Calculated properties

[r²SCAN with HSE06 band edges] Ga1 La1 O5 Sr2 [Fmmm, no. 69], vacancy on the Sr sublattice (V_Sr), site 8f at 0.25 0.25 0.25, in the growth that favours it most (remark: further charges may be stable): defect formation energy at mid-gap = -0.39 eV
[HSE12s] Co2 S2 Sc7 [Imm2, no. 44], (010) surface, 6.8 Å film: density of states within about 0.2 eV of the Fermi energy = 0.867 states/eV per atom
[DFT-r2SCAN] Hf2 Ir3 Sc2 [R-3m, no. 166]: calculated bandgap = 0.00 eV
[DFT-r2SCAN] B1 Fe6 Ga2 [Pnnm, no. 58], (011) surface: E_surf = 1.68 J m⁻²
[DFT-r2SCAN] Rh1 S5 Y6 [C2/m, no. 12]: elastic shear modulus = 49.5 GPa, Young modulus = 124 GPa, Poisson coefficient = 0.26, volumetric mass density = 5.08 g/cm^3, bulk modulus (K) = 85.1 GPa, universal anisotropic index = 0.39
[r²SCAN+rVV10] HfPoS [P3m1]: ε_2 at 0.5 eV excluding the intraband (Drude) term = 0.39, ε_2 at 0.75 eV excluding the intraband (Drude) term = 3.2, ε_2 at 1 eV excluding the intraband (Drude) term = 13, ε_2 at 1.25 eV excluding the intraband (Drude) term = 28, ε_2 at 1.5 eV excluding the intraband (Drude) term = 23, ε_2 at 2 eV excluding the intraband (Drude) term = 4.2
[DFT-r2SCAN] Pb3 S4 Se2 Sn3 [P3m1, no. 156], +1% uniaxial strain along [0001]: calculated direct gap E_g,dir = 0.326 eV
[DFT-r2SCAN] Ga3 Mg2 Rh1 [P6₃/mmc, no. 194]: perceptual lightness L* = 81, a* value = 1, CIE 1976 b* coordinate = 3, C*_ab = 3
[DFT-r2SCAN] Pt1 Sn1 Te1 [P2₁3, no. 198]: electronic part of the relative permittivity (ε_el) = 28.8, ionic dielectric constant ε_ion = 8.10, index of refraction = 5.37, linear birefringence = 0.000, below-gap reflectance = 0.471, high-frequency polarizability α_∞ = 15.1 Å³ per formula unit
[DFT-r2SCAN] Cu2 Ge1 Hg1 S3 Se1 [Cm, no. 8]: volumetric mass density = 5.78 g/cm^3, E_hull (compound itself excluded from the hull) = 24 meV atom⁻¹, cohesive energy of the solid = 3.30 eV atom⁻¹
[DFT-r2SCAN] Pd1 Sb1 Te1 [P2₁3, no. 198]: V/N = 24.1 Å³ per atom; vs experimental value: volume 23.27 Å³/atom (diffraction)
[perturbation theory (r²SCAN)] RbInTe2 [I4/mcm]: high-frequency dielectric constant used as input to AMSET = 6.1
[r²SCAN+rVV10] rhombohedral Ni₃C (01-12)/tetragonal GeO₂ (110) interface, lattice match 2: closest atomic contact across the interface = 1.86 Å, interface dipole = -1.57 eV
[HISS] Cl1 K1 Mo1 O5 P1 [P4/nmm, no. 129], substitutional Si on the P site (Si_P), 1 in 4 (remark: doubtful): calculated largest eigenvalue gap in the neighborhood of the Fermi level = 2.700 eV
[DFT-HSE06] Cd11 In2 Li18 S39 Sn9 [P1, no. 1]: calculated smallest direct band-gap energy E_g,dir = 2.20 eV, calculated electronic band gap E_g with SOC included = 2.20 eV
[DFT (LDA)] Au2 Pd2 Zn1 [I4/mmm, no. 139]: density of states within about 0.2 eV of the Fermi energy = 0.252 states/eV per atom
[DFT-HSE06] BaSrZr2O6 [R3m], at 5 GPa: calculated bandgap = 4.93 eV
[DFT-r2SCAN] Ca1 F6 K1 Zn1 [Imma, no. 74]: V/N = 14.6 Å³ per atom
[DFT-r2SCAN] ThSi2-type YSi2 [I41/amd], +1.5% biaxial strain in the (001) plane, other dimensions held: density of states within about 0.2 eV of the Fermi energy = 0.424 states/eV per atom, E_strain = 5.257 meV atom⁻¹, mean in-plane stress (negative in compression) = 2.761 GPa
[DFT-r2SCAN] Ba1 C2 O4 [P-1, no. 2]: effective mass of electrons at an angle of 25° to [10−1] = 3.4 m₀, effective mass of electrons at an angle of 19° to [101] = 5.3 m₀, electron effective mass at 7° from the b axis = 8.1 m₀
[r²SCAN + spin-orbit coupling] Ag6 O6 Te1 [R-3, no. 148], p-type carriers (remark: The undoped crystal's own electrons and holes change the coefficient by 10 μV/K or more up to 10¹⁹ per cm³ at 600 K and up to 10²⁰ at 900 K, and the second set's often at heavier doping and lower temperature too. Those values, of which some even have their sign reversed, hang on the gap, and on giving electrons and holes the same relaxation time. r2SCAN usually makes a gap too narrow. HSE06 gives these bands a gap of 1.20 eV): peak τ-scaled power factor σS²/τ at 300 K = 27 ×10¹⁰ W/(m K² s), peak τ-scaled power factor σS²/τ at 600 K = 36 ×10¹⁰ W/(m K² s), peak τ-scaled power factor σS²/τ at 900 K = 38 ×10¹⁰ W/(m K² s)
[r²SCAN shifted to the HSE06 gap] F6 Sn1 Tc1 [R-3, no. 148]: refractive index for 589 nm light polarised normal to the c axis = 1.77, refractive index n_c at 589 nm = 1.81
[DFT-r2SCAN] Ag1 Al2 Sc2 [P4/mbm, no. 127]: calculated bandgap = 0.00 eV
[DFT-r2SCAN] B1 Ca1 N1 Ni1 [P4/nmm, no. 129], spin-orbit: if heavy: logarithmic average phonon frequency ω_log in r2SCAN, including any spin-orbit correction = 37.3 meV, London magnetic penetration depth of the defect-free crystal = 96 nm, r2SCAN superconducting coherence length in the clean limit, including any spin-orbit correction = 1482 nm, product λ⟨ω²⟩ of EPC constant and mean square phonon frequency in r2SCAN, with any SOC correction = 929 meV²